First-principles data

## BaZnOS (Cmcm)
HSE06 results
computed E_gap: 3.4 eV
lab value: band gap 3.9 eV (powder, diffuse reflectance)